DFT results

## ZrCuSi2 [P4/nmm]
r²SCAN results
density: 5.66 g/cm³
energy above competing phases: 23 meV/atom
cohesive energy: 5.27 eV/atom
states at Fermi level: 0.36 per eV per atom

## Hf<sub>2</sub>Ge [I4/mcm]
PET-MAD-S 1.6 (machine-learned potential) results
formation energy: -0.72 eV/atom

## KHIF [Cm]
r2SCAN+rVV10 results
mean Bader charge (K): 0.86 e
mean Bader charge (H): 0.67 e
mean Bader charge (I): -0.74 e
mean Bader charge (F): -0.79 e

## rock-salt InN, indium-site zinc, substitution level 1/16
GGA-PBEsol results
substitution energy: 1.10 eV

## BaPd2S4 [P21/m], at 300 K
r²SCAN results
frequency below which heat is carried in 100 nm grains (50%): 50 cm-1
frequency below which heat is carried in 100 nm grains (90%): 166 cm-1

## tetragonal TiAl<sub>3</sub> (112)/monoclinic Al<sub>2</sub>O<sub>3</sub> (100) stack
r2SCAN+rVV10 results
shortest distance across: 2.17 Å
interface dipole: 0.583 eV

## Tl<sub>2</sub>CdBr<sub>2</sub>Cl<sub>2</sub> [I4/mmm]
G0W0 with spin-orbit coupling results
theoretical band gap: 4.44 eV

## ZnGeSbP [I2<sub>1</sub>2<sub>1</sub>2<sub>1</sub>]
r²SCAN results
hole mass (harmonic mean over directions): 0.100 m_e
shear modulus (Hill average): 40.00 GPa
Young's modulus (Hill average): 99.54 GPa
energy of mixing from ZnGeP2 and ZnGeSb2 in the I-42d structure: 69.98 meV/atom
Poisson's ratio (Hill average): 0.244
longitudinal speed of sound in a polycrystal: 4.841 km/s

## La<sub>3</sub>PdPt<sub>2</sub> [R-3c]
r²SCAN results
states at the Fermi level: 0.59 per eV per atom

## Zr<sub>4</sub>ZnSiC<sub>2</sub> [P-6m2]
SevenNet-0 (machine-learned potential) results
shear modulus (Hill average): 48.14 GPa
Young's modulus (Hill average): 128.4 GPa
elastic constant C11: 196.4 GPa
elastic constant C12: 97.50 GPa
elastic constant C13: 102.8 GPa
elastic constant C33: 165.1 GPa

## Ag<sub>2</sub>GeF<sub>6</sub> [P2<sub>1</sub>/c]
r²SCAN results
bulk over shear modulus: 2.48
longitudinal sound speed: 1.75 km/s
transverse sound speed: 0.90 km/s
mean sound speed: 1.00 km/s
Debye temperature: 123 K
minimum lattice thermal conductivity: 0.34 W/(m K)

## montroydite (HgO) [Pnma]
r2SCAN+rVV10 results
bulk modulus: 52 GPa
expt.: bulk modulus 44 GPa (powder, high-pressure X-ray diffraction)

## amorphous Y<sub>0.4</sub>O<sub>0.6</sub>, holes trapped by the film itself, site-to-site average
HSE results
remark: this method failed its lab check; a learned potential made the glass
transition level above valence band (+2/+1): 1.52 eV
transition level below conduction band (+2/+1): 3.67 eV
transition level above valence band (+1/0): 0.88 eV
transition level below conduction band (+1/0): 4.32 eV
transition level above valence band (+2/0): 1.20 eV
transition level below conduction band (+2/0): 4.00 eV

## YSc<sub>3</sub>Ga<sub>4</sub> [P4/mmm]
r²SCAN results
volume: 19.7 Å³/atom

## Li<sub>2</sub>MnCl<sub>4</sub> [Imma]
HSE results
theoretical least direct gap: 5.19 eV

## PaMnSi [Pnma]
r²SCAN results
density: 9.65 g/cm³
energy above competing phases: -14 meV/atom
cohesive energy: 5.22 eV/atom
states at Fermi level: 0.82 per eV per atom